1. C2H6N8O5 (space group P-1): r2SCAN+rVV10 11 component of the elastic stiffness tensor in Voigt notation 26.6 GPa, 12 component of the elastic stiffness tensor in Voigt notation 19.2 GPa, 13 component of the elastic stiffness tensor in Voigt notation 14.0 GPa, 22 component of the elastic stiffness tensor in Voigt notation 31.0 GPa, 23 component of the elastic stiffness tensor in Voigt notation 10.8 GPa, 33 component of the elastic stiffness tensor in Voigt notation 55.8 GPa
2. orthorhombic TaCo₅ (space group Cmmm, no. 65): r2SCAN 44 component of the elastic stiffness tensor in Voigt notation 151 GPa, 55 component of the elastic stiffness tensor in Voigt notation 157 GPa, 66 component of the elastic stiffness tensor in Voigt notation 152 GPa
3. monoclinic C₈H₁₂I₂ (space group C2/c, no. 15): r2SCAN+rVV10 44 component of the elastic stiffness tensor in Voigt notation 6.3 GPa, 55 component of the elastic stiffness tensor in Voigt notation 4.2 GPa, 66 component of the elastic stiffness tensor in Voigt notation 4.9 GPa, 15 component of the elastic stiffness tensor in Voigt notation -2.4 GPa, 25 component of the elastic stiffness tensor in Voigt notation 2.7 GPa, 35 component of the elastic stiffness tensor in Voigt notation 0.0 GPa
4. paradamite (Zn₂(AsO₄)(OH)): r2SCAN 45 component of the elastic stiffness tensor in Voigt notation 6.4 GPa, 46 component of the elastic stiffness tensor in Voigt notation 13.4 GPa, 56 component of the elastic stiffness tensor in Voigt notation -0.6 GPa
5. Cu2SiSeS2 (space group Imm2): r2SCAN 11 component of the elastic stiffness tensor in Voigt notation 136 GPa, 12 component of the elastic stiffness tensor in Voigt notation 40.4 GPa, 13 component of the elastic stiffness tensor in Voigt notation 68.1 GPa, 22 component of the elastic stiffness tensor in Voigt notation 145 GPa, 23 component of the elastic stiffness tensor in Voigt notation 63.0 GPa, 33 component of the elastic stiffness tensor in Voigt notation 112 GPa
6. TaMnFe4 (space group F-43m): r2SCAN 11 component of the elastic stiffness tensor in Voigt notation 299 GPa, 12 component of the elastic stiffness tensor in Voigt notation 108 GPa, 44 component of the elastic stiffness tensor in Voigt notation 115 GPa
7. cubic Mn₃IrSi (space group P2₁3, no. 198): r2SCAN 11 component of the elastic stiffness tensor in Voigt notation 243 GPa, 12 component of the elastic stiffness tensor in Voigt notation 98.4 GPa, 44 component of the elastic stiffness tensor in Voigt notation 85.2 GPa
8. HP2-SiS₂: r2SCAN 11 component of the elastic stiffness tensor in Voigt notation 41.0 GPa, 12 component of the elastic stiffness tensor in Voigt notation 20.0 GPa, 13 component of the elastic stiffness tensor in Voigt notation 16.5 GPa, 22 component of the elastic stiffness tensor in Voigt notation 40.7 GPa, 23 component of the elastic stiffness tensor in Voigt notation 20.4 GPa, 33 component of the elastic stiffness tensor in Voigt notation 31.2 GPa
9. Sr2IrAuAl4 (space group Amm2): r2SCAN 11 component of the elastic stiffness tensor in Voigt notation 117 GPa, 12 component of the elastic stiffness tensor in Voigt notation 51.8 GPa, 13 component of the elastic stiffness tensor in Voigt notation 31.7 GPa, 22 component of the elastic stiffness tensor in Voigt notation 151 GPa, 23 component of the elastic stiffness tensor in Voigt notation 24.7 GPa, 33 component of the elastic stiffness tensor in Voigt notation 84.0 GPa
10. orthorhombic Nb₂V₂CoNi (space group Amm2, no. 38): r2SCAN 11 component of the elastic stiffness tensor in Voigt notation 321 GPa, 12 component of the elastic stiffness tensor in Voigt notation 145 GPa, 13 component of the elastic stiffness tensor in Voigt notation 156 GPa, 22 component of the elastic stiffness tensor in Voigt notation 302 GPa, 23 component of the elastic stiffness tensor in Voigt notation 134 GPa, 33 component of the elastic stiffness tensor in Voigt notation 274 GPa
11. triclinic RbMnO₂ (space group P1̄, no. 2): r2SCAN+U 11 component of the elastic stiffness tensor in Voigt notation 99.9 GPa, 12 component of the elastic stiffness tensor in Voigt notation 32.8 GPa, 13 component of the elastic stiffness tensor in Voigt notation 21.0 GPa, 22 component of the elastic stiffness tensor in Voigt notation 58.4 GPa, 23 component of the elastic stiffness tensor in Voigt notation 31.2 GPa, 33 component of the elastic stiffness tensor in Voigt notation 194 GPa
12. trigonal Cr₄Zn₂CN (space group P3̄m1, no. 164): r2SCAN 11 component of the elastic stiffness tensor in Voigt notation 284 GPa, 12 component of the elastic stiffness tensor in Voigt notation 55.3 GPa, 13 component of the elastic stiffness tensor in Voigt notation 70.9 GPa, 33 component of the elastic stiffness tensor in Voigt notation 266 GPa, 44 component of the elastic stiffness tensor in Voigt notation 96.6 GPa, 14 component of the elastic stiffness tensor in Voigt notation -2.3 GPa
13. monoclinic IrAgZn₄ (space group C2/m, no. 12): r2SCAN 46 component of the elastic stiffness tensor in Voigt notation -10.6 GPa
14. rhombohedral CdSnAsP (space group R3m, no. 160): r2SCAN+rVV10 11 component of the elastic stiffness tensor in Voigt notation 102 GPa, 12 component of the elastic stiffness tensor in Voigt notation 50.4 GPa, 13 component of the elastic stiffness tensor in Voigt notation 30.0 GPa, 33 component of the elastic stiffness tensor in Voigt notation 96.8 GPa, 44 component of the elastic stiffness tensor in Voigt notation 18.0 GPa, 14 component of the elastic stiffness tensor in Voigt notation -6.1 GPa
15. Sr(NO3)2 (space group Pa-3): r2SCAN 11 component of the elastic stiffness tensor in Voigt notation 48.5 GPa, 12 component of the elastic stiffness tensor in Voigt notation 31.5 GPa, 44 component of the elastic stiffness tensor in Voigt notation 19.5 GPa [observed: C11 = 42.55 GPa (293 K, ultrasonic), C12 = 29.21 GPa (293 K, ultrasonic), C44 = 14.32 GPa (single crystal)]
16. hexagonal Mg₃NiAl₃Ge₂ (space group P6̄2m, no. 189): r2SCAN 11 component of the elastic stiffness tensor in Voigt notation 154 GPa, 12 component of the elastic stiffness tensor in Voigt notation 49.0 GPa, 13 component of the elastic stiffness tensor in Voigt notation 52.3 GPa, 33 component of the elastic stiffness tensor in Voigt notation 134 GPa, 44 component of the elastic stiffness tensor in Voigt notation 53.8 GPa